When Ge3AsP2 [C2/m] is calculated with r2SCAN+rVV10, the mean electron effective mass is 0.40 m_e.
We ran HSE06 on Cu2GeS3 (copper germanium sulfide) [Imm2] and found that its calculated least direct gap is 0.65 eV, its calculated band gap with spin-orbit coupling is 0.65 eV and its calculated least direct gap with spin-orbit coupling is 0.65 eV. In experiments on Cu2GeS3 (Cc), the band gap is 1.65 eV (powder, 295 K, quantum-efficiency edge) and the band gap is 1.59 eV (exciton photoluminescence).
We ran r2SCAN on AlAu3Ba2 [Pmm2] and found that its permittivity at 633 nm (ε1) is -5.0 and its permittivity at 633 nm (ε2) is 9.4.
We ran r2SCAN on Cu3HfZr [Cmcm] and found that its magnetisation is 0.041 T and its spin polarisation at Fermi level is 7 %.
When Ca2O4Pt [Cmmm] (under 3 GPa) is calculated with PBEsol, the mean electron effective mass is 1.16 m_e.
When amorphous S0.76Sb0.24 is calculated with r2SCAN+rVV10 (remark: a learned potential made the glass), the density is 3.307 g/cm³ and the mean bond length is 2.358 Å.
When AgBaCuSiTe4 [I-4] (temperature: 600, bands: hse06, carriers: holes, doping: 19) is calculated with AMSET without the carriers' screening of phonons (r2SCAN's bands fitted to HSE06's, with spin-orbit coupling), the mobility of holes at 600 K by AMSET is 16 cm²/(V s), the mobility of holes at 600 K by AMSET along the second-best axis is 18 cm²/(V s), the share of polar phonons in the pure crystal's scattering of holes at 600 K is 95 %, the rate at which polar phonons scatter holes in the pure crystal at 600 K is 140.0 per ps, the mobility with 10¹⁹ holes per cm³ at 600 K by AMSET is 15 cm²/(V s) and the conductivity with 10¹⁹ holes per cm³ at 600 K by AMSET is 24 S/cm.
We ran r2SCAN on Ag2BaSn2 [I4/mmm] and found that its density is 7.24 g/cm³, its energy above competing phases is -12 meV/atom, its cohesive energy is 3.27 eV/atom and its states at Fermi level is 0.34 per eV per atom. Experiment gives Ag2BaSn2 (I4/mmm) a density of 7.47 g/cm³ (ThCr2Si2 type, X-ray density, X-ray diffraction).
We ran HSE06 with spin–orbit coupling on electrons in Cu3SbS3 [P212121] and found that its Seebeck coefficient at 600 K (doping 1e+18 per cm³) is -677 μV/K, its Seebeck coefficient at 600 K (doping 1e+19 per cm³) is -479 μV/K, its Seebeck coefficient at 600 K (doping 1e+20 per cm³) is -282 μV/K and its Seebeck coefficient at 600 K (doping 1e+21 per cm³) is -104 μV/K.
When ScTaO4 [C2/c] is calculated with r2SCAN, the elastic constant (C11) is 349 GPa, the elastic constant (C12) is 98.3 GPa, the elastic constant (C13) is 201 GPa, the elastic constant (C22) is 226 GPa, the elastic constant (C23) is 82.8 GPa and the elastic constant (C33) is 306 GPa.
When Ba(SCN)Cl·H2O [Pnma] is calculated with r2SCAN+rVV10, the bulk modulus is 28 GPa.
When F4H6O [P-1] is calculated with r2SCAN+rVV10, the energy above hull is 0.0 meV/atom, the cohesive energy is 3.40 eV/atom and the density is 1.84 g/cm³.
When AlCoLa2O6 [R-3] is calculated with r2SCAN+U, the strongest infrared line is 407 cm-1, the strongest infrared line's intensity is 3027 km/mol, the total infrared intensity is 9296 km/mol and the highest polar longitudinal frequency is 719 cm-1.
We ran optB88-vdW on S3Sn2Te [Pm] (using the W2S3Te cell parameters) and found that its density of states within about 0.2 eV of the Fermi level is 0.384 states/eV per atom.
When MgAlCm3S7 [P63] is calculated with r2SCAN, the largest spin moment within a sphere is 6.72 μB and the best other order less best altermagnet is -0.7 meV per magnetic atom.
We ran r2SCAN on GaLaNiRhSn [P4/nmm] and found that its nearest neighbours (Rh–Ga) is 2.48 Å, its nearest neighbours (Ni–Sn) is 2.56 Å and its nearest neighbours (La–Ni) is 3.29 Å.
We ran r2SCAN on Au2MgNi [I-4m2] and found that its bulk modulus is 137 GPa.
We ran r2SCAN on Rb3Co(CN)6 (rubidium hexacyanocobaltate(III)) [P21/c] and found that its mean longitudinal polar phonon is 16 meV.
When BiCa2 [P4/nmm] is calculated with r2SCAN+rVV10, the states at the Fermi level per eV per atom of its element (Ca 3d) is 0.10, the states at the Fermi level per eV per atom of its element (Bi 6s) is 0.008 and the states at the Fermi level per eV per atom of its element (Bi 6p) is 0.049.
When InLa2Ru [Cmcm] is calculated with r2SCAN, the mean Bader charge (La) is 1.17 e, the mean Bader charge (Ru) is -1.62 e and the mean Bader charge (In) is -0.72 e.
We ran WC on NiAs-type niobium monosulfide (under uniaxial strain of +3% in the [1-100] direction, other dimensions fixed) and found that its density of states within about 0.2 eV of the Fermi level is 0.683 states/eV per atom and its mean Fermi velocity is 5.062 10⁵ m/s.
When the (10-10) facet of Ru2Sn3Ti3 [P-62m] (d_slab = 6.3 Å) is calculated with TM, the calculated band gap is 0.00 eV.
We ran r2SCAN on CoDyGa5 [P4/mmm] and found that its bulk modulus is 98 GPa.
We ran r2SCAN on FeSn3Ti5 [Pbcm] and found that its states at the Fermi level per eV per atom of its element (Ti 3d) is 0.93, its states at the Fermi level per eV per atom of its element (Fe 3d) is 0.43, its states at the Fermi level per eV per atom of its element (Sn 5s) is 0.005 and its states at the Fermi level per eV per atom of its element (Sn 5p) is 0.089.